DFT results

1. PtSnSe in #198: r²SCAN + SOC magnitude of the valence-band spin splitting 130 meV, energy separation of the spin-split conduction bands 14 meV
2. Ti2SiGeO8 in I-4m2: HSE06+BSE Eb^exc of the direct-exciton ground state 0.596 eV, E_opt (first bright exciton) 3.893 eV, strong-absorption onset (α = 10 μm⁻¹) 3.835 eV, reflectance (589 nm) 16.50 %, 589 nm refractive index 2.368
3. Y5Rh2Te2 in Cmce, (100) surface: r2SCAN meta-GGA E_vac − EF 3.74 eV
4. mitrofanovite Pt3Te4 in #166, at 1 gigapascals: MGGAC mean density of states in a window of roughly ±0.2 eV centred on EF 0.301 states/eV per atom
5. TmTl in #221: r2SCAN meta-GGA lightness (L*) 84, CIELAB red-green coordinate a* -1, CIE b* -3, chroma in the CIE L*a*b* colour space 3
6. Pbcn FeAl3Si2(001) on Fd-3m YRh2(100): r²SCAN+rVV10 W_sep 4.46 J/m^2, minimum atom–atom distance between film and substrate 2.32 angstrom, contact potential difference Φ(FeAl3Si2) − Φ(YRh2) 0.86 eV
7. Mn2Ga2S5 in #164: r²SCAN+rVV10 interlayer sliding barrier 1.62 meV/Å²
8. Y4Sc3S8 in #166: r2SCAN meta-GGA D_calc 3.99 g/cm3, decomposition energy ΔEd (compound minus competing phases) 23 meV atom⁻¹, crystal binding energy relative to isolated atoms 5.74 eV atom⁻¹, total DOS at the Fermi energy 0.36 per eV per atom
9. Th3N4 in R-3m: HSE06 hybrid DFT calculated lowest direct bandgap 2.84 eV
10. a-Zr0.8Si0.2O2/InP insulator-semiconductor interface: r²SCAN with hybrid band edges (remark: a learned potential made the glass; this method failed its lab check) conduction band offset (CBO, barrier for electrons) 2.471 eV, valence band offset (VBO, barrier for holes) 2.301 eV
11. Sc2SbS in #62, (102) face: r²SCAN+rVV10 E_vac − EF 3.53 eV
12. YZr2Al6 in #191: r2SCAN meta-GGA yttrium 4d density of states at the Fermi energy per eV per yttrium atom 0.41, zirconium 4d density of states at the Fermi energy per eV per zirconium atom 0.73, aluminum 3p density of states at the Fermi energy per eV per aluminum atom 0.12
13. SrPdSi in #198, (110) face: r2SCAN meta-GGA surface energy per unit area 1.09 J/m^2
14. FeCo2Pd2Pt in #38: r²SCAN, harmonic r2SCAN wavenumber of the lowest Γ-point optical phonon (negative when imaginary) 95 cm-1, ω_max(Γ) (r2SCAN, no LO-TO splitting) 232 cm-1, lowest cell-doubling phonon frequency (r2SCAN, negative if imaginary) 32 cm-1, largest imaginary phonon frequency (r2SCAN, given as negative, 0 if none) 0 cm-1, maximum phonon wavenumber at the r2SCAN level 253 cm-1, r²SCAN mean phonon frequency 160 cm-1
15. Sc5Ni4Ir in #123, recoil-free γ-ray resonance absorption by iridium-193: r2SCAN meta-GGA δIS (Ir, rel. to Ir metal) 1.35 mm/s
16. C12H13Fe2NO6S2 in P-1: r²SCAN+rVV10 energy above the convex hull 255 meV atom⁻¹, crystal binding energy relative to isolated atoms 4.84 eV atom⁻¹, D_calc 1.81 g/cm3
17. BiInO3 in R3c: r2SCAN meta-GGA (remark: signs depend on the cell's orientation) clamped-ion electro-optic coefficient r13 0.92 pm/V, clamped-ion electro-optic coefficient r51 0.99 pm/V, clamped-ion electro-optic coefficient r33 0.77 pm/V, clamped-ion electro-optic coefficient r22 0.30 pm/V
18. Y3Mg3Rh2Cu in #189: r2SCAN meta-GGA average partial charge on yttrium by Bader partitioning 1.54 e, average partial charge on magnesium by Bader partitioning 1.33 e, average partial charge on rhodium by Bader partitioning -2.83 e, average partial charge on copper by Bader partitioning -2.96 e
19. Bi3AsS6 in #11, (001) face, terminated by S over Bi and, on the other side, terminated by S over Bi and S: r²SCAN+rVV10 average surface formation energy 0.32 J/m^2, average isotropic surface stress (positive = tensile) 0.3 N/m
20. CoAs2 in P21/c, +1% uniaxial strain along [010]: r2SCAN meta-GGA wavenumber of the lowest-lying optical phonon at the Brillouin zone centre (negative if imaginary) 105.6 cm-1, direction-averaged lattice contribution to the thermal conductivity at 300 K 25.11 W m⁻¹ K⁻¹, directionally averaged lattice thermal conductivity at 300 K without isotope scattering 25.11 W m⁻¹ K⁻¹; vs experiment: unstrained CoAs2 (P21/c): thermal conductivity 11.7 W/(m K) (polycrystal, 300 K, total thermal conductivity)
21. MgTaNi4 in #216: r2SCAN meta-GGA interband ε2 at 3 eV 15, interband ε2 at 5 eV 8.7
22. TiTa6Nb2 in #164: r2SCAN meta-GGA (remark: metallic, and in good metals electrons carry most of the heat) B/G ratio 3.72, longitudinal acoustic velocity 4.30 km s⁻¹, transverse sound velocity 1.92 km s⁻¹, mean acoustic wave velocity 2.16 km s⁻¹, Debye temperature θD 246 K, lower limit of lattice thermal conductivity 0.66 W m⁻¹ K⁻¹
23. breyite (CaSiO3), vacancy on the Ca sublattice, Wyckoff position 2i (0.41, 0.77, 0.35): r²SCAN with HSE06 band edges number of unpaired electrons per defect of charge 0 0.00, number of unpaired electrons per defect of charge -1 1, number of unpaired electrons per defect of charge -2 0.00
24. Zn4Si10O23F2 in #1: HSE06 hybrid DFT calculated lowest direct bandgap 5.87 eV